{"compound": "Te4I3Cl", "space_group": "Pm, #6", "method": "optB86b-vdW", "cell volume per atom [A^3/atom]": 35.4}
{"compound": "Heusler YAu2In", "space_group": "Fm-3m", "experiment": "volume 20.47 Å³/atom (diffraction)", "method": "r2SCAN", "cell volume per atom [A^3/atom]": 21.0}
{"compound": "cubic BaF2", "space_group": "Fm-3m, #225", "system": "at 6 GPa", "experiment": "BaF2 (Fm-3m) at ambient pressure: volume 19.86 Å³/atom (diffraction)", "method": "PBE+D3(BJ)", "cell volume per atom [A^3/atom]": 18.5}
{"compound": "HfHg2I6", "space_group": "P1, #1", "method": "vdW-DF3-opt2", "cell volume per atom [A^3/atom]": 41.3}
{"compound": "SnPb2S3", "space_group": "I4/mmm, #139", "method": "MACE-MPA-0 (machine-learned potential)", "cell volume per atom [A^3/atom]": 26.5}
{"compound": "W2C", "space_group": "Pnma, #62", "method": "r2SCAN", "cell volume per atom [A^3/atom]": 12.4}
{"compound": "rock-salt PbTe", "space_group": "Fm-3m", "experiment": "volume 33.90 Å³/atom (diffraction)", "method": "revPBE", "cell volume per atom [A^3/atom]": 36.5}
{"compound": "CsTlTeO3", "space_group": "P21/c", "method": "r2SCAN+rVV10", "cell volume per atom [A^3/atom]": 23.1}
{"compound": "Mg4LuO4N", "space_group": "I4/mmm, #139", "method": "HSE06", "cell volume per atom [A^3/atom]": 10.5}
{"compound": "ZrHfSb", "space_group": "I4/mmm, #139", "method": "r2SCAN", "cell volume per atom [A^3/atom]": 22.3}
{"compound": "GaLiH4", "space_group": "Cmcm, #63", "method": "PBEsol", "cell volume per atom [A^3/atom]": 10.6}
{"compound": "YPt2Al", "space_group": "Fm-3m", "method": "PBE", "cell volume per atom [A^3/atom]": 18.2}
{"compound": "KTaS3", "space_group": "Pm-3m", "method": "PBEsol", "cell volume per atom [A^3/atom]": 22.3}
{"compound": "Bi(OH)S", "space_group": "P21", "method": "r2SCAN+D4", "cell volume per atom [A^3/atom]": 15.8}
{"compound": "purple plague (AuAl2)", "space_group": "Fm-3m", "system": "+1% biaxial strain in the (001) plane", "experiment": "unstrained AuAl2 (Fm-3m): volume 18.00 Å³/atom (diffraction)", "method": "AM05", "cell volume per atom [A^3/atom]": 18.3}
{"compound": "BaCoO2", "space_group": "C2/c", "experiment": "BaCoO2 (P3121): volume 16.62 Å³/atom (diffraction)", "method": "r2SCAN", "cell volume per atom [A^3/atom]": 16.5}
{"compound": "hexagonal La2O3", "space_group": "P-3m1, #164", "system": "-3.6% uniaxial strain along [0001]", "experiment": "unstrained La2O3 (Ia-3): volume 18.62 Å³/atom (diffraction)", "method": "PBEsol", "cell volume per atom [A^3/atom]": 15.7}
{"compound": "TlNaO2", "space_group": "R-3m, #166", "system": "-2% biaxial strain in the (0001) plane", "method": "PET-MAD-S 1.6 (machine-learned potential)", "cell volume per atom [A^3/atom]": 13.0}
{"compound": "MoAgLi3O5", "space_group": "Cc, #9", "method": "r2SCAN+rVV10", "cell volume per atom [A^3/atom]": 10.4}
{"compound": "PdCuKSe5", "space_group": "P21/m, #11", "method": "r2SCAN", "cell volume per atom [A^3/atom]": 24.9}
{"compound": "Al2NbTi3C2", "space_group": "P-3m1, #164", "system": "P-3m1 order with 17% unlike pairs", "method": "LDA", "cell volume per atom [A^3/atom]": 13.5}
{"compound": "body-centered cubic V", "experiment": "volume 13.83 Å³/atom (diffraction)", "method": "MS2", "cell volume per atom [A^3/atom]": 13.3}
{"compound": "PdSrSi3", "space_group": "I4mm, #107", "method": "r2SCAN", "cell volume per atom [A^3/atom]": 18.6}
{"compound": "Ag", "space_group": "Fm-3m", "experiment": "volume 17.06 Å³/atom (diffraction)", "method": "LDA", "cell volume per atom [A^3/atom]": 16.1}